1. Nb5Rh2V (space group P-4m2): DFT-r2SCAN ε_2^inter(0.5 eV) 110, ε_2^inter(0.75 eV) 85, ε_2^inter(1 eV) 61, ε_2^inter(1.25 eV) 56, ε_2^inter(1.5 eV) 54, ε_2^inter(2 eV) 39
2. nickel monosilicide (NiSi) (space group Pmmn), (1 0 0)-oriented surface, 7.4 Å film: DFT-r2SCAN E_vac − E_F 5.0 eV; vs experimental value: NiSi (Pnma): work function 4.7 eV
3. Pt (111)/AlN (10−10): r2SCAN+rVV10 (remark: this method failed its lab check) interfacial cleavage energy 2.76 J/m^2, work of adhesion (limited to the metal's work of cohesion) 2.76 J/m^2, wetting angle 72 deg
4. NbAs (101) [I41md]/Y3Al5O12 (110) [Ia-3d]: r2SCAN+rVV10 (remark: this method failed a lab check: work of separation) work of separation (WoS) 1.57 J/m^2
5. C6ClLa2N6O6Rb (space group P63/m), (0001)-oriented surface, another cut: r2SCAN+rVV10 γ_surf 0.4 J/m^2
6. HgMgSe4Zn2 (space group I-4): PBEsol+U calculated minimum direct band gap 0.913 eV
7. Au3TiTa3O11 (space group R-3c): DFT-r2SCAN net magnetization 0.0 Bohr magnetons per atom
8. Li2GaAlO4 (space group Pmn21): DFT-r2SCAN average volume per atom 10 A^3/atom
9. Mg2Ni3P (space group R-3m), (0001)-oriented surface, half a layer of P termination above Mg: DFT-r2SCAN surface relaxation Δz of the outer P atoms (relative to the slab center, outward positive) -0.18 Å
10. CuMgPd2 (space group I4/mmm): DFT-r2SCAN shear modulus G 49.5 GPa, Young's modulus (Y) 133 GPa, Poisson's ratio (μ) 0.34, crystal density 8.80 g/cc, inverse volume compressibility 136 GPa, elastic anisotropy (universal index) 2.3
11. O19Sr8V6 (space group C2): r2SCAN+U V–O nearest-neighbor distance 1.70 Å, Sr–O nearest-neighbor distance 2.44 Å
12. chromium (Cr) (space group Im-3m): B3LYP average volume per atom 14 A^3/atom; vs experimental value: volume 11.99 Å³/atom (diffraction)
13. CaGa2Te4 (space group I-4): r2SCAN+rVV10 in-plane (ab) electron effective mass 0.49 m0, conduction-band effective mass along c 0.41 m0
14. Ag3Bi3ZrS8 (space group R-3m): DFT-r2SCAN ΔE_f -0.6 eV per atom
15. InSeS (space group P21/c), holes: HSE06+SOC (S²σ/τ)_max at T = 300 K 8.5 ×10¹⁰ W/(m K² s), (S²σ/τ)_max at T = 600 K 22 ×10¹⁰ W/(m K² s), (S²σ/τ)_max at T = 900 K 34 ×10¹⁰ W/(m K² s)
16. InSbSe, Pb_Sb center (site 2 of 2) in a sheet, 1 in 12: DFT (LDA) (remark: doubtful) E_vac − E_VBM 5.1 eV
17. ordered Sn0.5Ge0.5Se2, 2D slab: DFT-r2SCAN a 3.722 Å, unit-cell parameter b 6.461 Å, average distance from each atom to its closest neighbor 2.603 Å, thickness t measured between outermost atomic centres 3.099 Å
18. BaKPSe4 (space group Pnma): r2SCAN+rVV10 average volume per atom 31 A^3/atom; vs experimental value: volume 30.97 Å³/atom (diffraction)
19. GdAuSn (space group P63mc): DFT-r2SCAN average volume per atom 24 A^3/atom
20. Cd4ZnSTeSe3 (space group C2): DFT-r2SCAN average volume per atom 28 A^3/atom
21. B2BaO7Sb2 (space group R32), Co_Sb center, in the growth that favours it most: r2SCAN with HSE06 band edges defect formation enthalpy with the Fermi energy at midgap 2.21 eV
22. potassium germanyl phosphate (KGeO(PO4)) (space group Pna21), F_O center, site 4a at 0.23 0.55 0.69, in the growth that favours it most: r2SCAN with HSE06 band edges defect formation enthalpy with the Fermi energy at midgap -0.24 eV
23. Al3C4Y5 (space group P4/mbm), Va_C migration, path: the easiest that leads in all three directions: r2SCAN on a learned potential's paths activation energy for migration in all three dimensions 3.65 eV
24. O9Sr4Ta2 (space group P63/m), W_Ta center: r2SCAN with HSE06 band edges no. of unpaired electrons for defect charge +1 0.00, no. of unpaired electrons for defect charge 0 1, no. of unpaired electrons for defect charge -1 0.00, no. of unpaired electrons for defect charge -2 1
25. As2BaPt2 (space group P21/m): DFT-r2SCAN crystal density 10.6 g/cc
26. MgRhSn3 (space group C2/m): DFT-r2SCAN ε_2^inter(0.5 eV) 65, ε_2^inter(0.75 eV) 50, ε_2^inter(1 eV) 50, ε_2^inter(1.25 eV) 38, ε_2^inter(1.5 eV) 28, ε_2^inter(2 eV) 25
27. Bi4Ni2Rh (space group C2/m): DFT-r2SCAN DOS(E_F) (with SOC) 0.52 per eV per atom
28. Cu2HgSe4Si (space group I-42m), (1 0 1)-oriented surface, half a layer of Hg termination above Se, from the bulk band edges: DFT-HSE06 E_vac − E_CBM 4.4 eV
29. FeLa2Mg4Pt (space group Amm2): DFT-r2SCAN Curie temperature 353 K, T_ord (mean field) 485 K, Curie–Weiss temperature 485 K, magnon bandwidth W 175 meV
30. Pb2TeSe (space group R-3m): r2SCAN+rVV10 average volume per atom 31 A^3/atom
31. CoCrGe (space group P63/mmc): DFT-r2SCAN unscreened intraband plasma energy 4.42 eV, lowest unscreened intraband plasma energy over electric-field directions 4.15 eV, lowest bulk plasmon energy 20.52 eV, fraction of incident sunlight absorbed by an opaque specimen 46 %, visible light transmittance of a 10 nm film 29 %, spectral width of the indefinite-permittivity range 0.00 eV
32. SnAsI5 (space group P-1): r2SCAN+rVV10 average volume per atom 39 A^3/atom